First-principles data

PBE0 predicts that NaCl-type lanthanum antimonide has a formation energy per atom of -1.56 eV per atom. Experiment gives LaSb (Fm-3m) a formation enthalpy of -261.1 kJ/mol (300 K, direct-reaction isoperibol calorimetry).
DFT (PBEsol) gives orthorhombic Hf2AlO5 (Cmcm) (remark: doubtful: two programs disagree under PBEsol) a formation energy per atom of -3.13 eV per atom.
r2SCAN meta-GGA predicts that monoclinic Al2GaTe3 (C2/m) (remark: doubtful: it includes the strain energy of another functional's geometry) has a formation energy per atom of -0.47 eV per atom.
BLYP gives rhombohedral ScAsS3 (R3c) a formation energy per atom of -1.11 eV per atom.
HSE06 hybrid DFT gives trigonal ZrSnMoSe6 (P-31c) (remark: doubtful: it includes the strain energy of another functional's geometry) a formation energy per atom of -0.65 eV per atom.
AM05 gives orthorhombic Ba2La2NaAgS6 (Amm2) (remark: doubtful: it includes the strain energy of another functional's geometry) a formation energy per atom of -1.69 eV per atom.
HSE06 hybrid DFT predicts that HfFe2In (P4/mmm) (remark: doubtful: it includes the strain energy of another functional's geometry) has a formation energy per atom of 0.17 eV per atom.
r2SCAN+U predicts that cubic Cu3MgFe4O12 (Im-3) has a formation energy per atom of -1.27 eV per atom.